First-principles data

* Cs2KMg2Br7 (I4/mmm): r²SCAN+rVV10 energy above hull 45 meV/atom, cohesive energy 3.25 eV/atom, density 3.84 g/cm³
* Sn3AsTeSe (P21/m): r²SCAN+rVV10 band centre from the Fermi level (filled shells, As 4p) -3.22 eV, electrons per atom (filled shells, Te 5s) 1.8, band centre from the Fermi level (filled shells, Te 5s) -11.36 eV, electrons per atom (filled shells, Te 5p) 4.3, band centre from the Fermi level (filled shells, Te 5p) -2.88 eV, electrons per atom (filled shells, Se 4p) 4.5
* C4N4S3 (Pbcn): r²SCAN+rVV10 electron density of states mass 9.6 m_e, effective density of conduction states at 300 K 7.5e+20 per cm³, distance to the next conduction band 0.00 eV, hole mass 4.6 m_e, hole density of states mass 8.8 m_e, effective density of valence states at 300 K 6.5e+20 per cm³
* CaCO3 (P321): r2SCAN meta-GGA electronic permittivity 2.62, ionic permittivity 5.87, refractive index 1.62, birefringence 0.168, reflectance below the gap 0.056, electronic polarisability 5.15 Å³ per formula unit [experimental value: CaCO3 (R-3c): electronic permittivity = 2.17 (along c, infrared reflectance), refractive index = 1.59 (293 K, average value); CaCO3 (calcite, R-3c): size of the birefringence = 0.17 (single crystal, visible light)]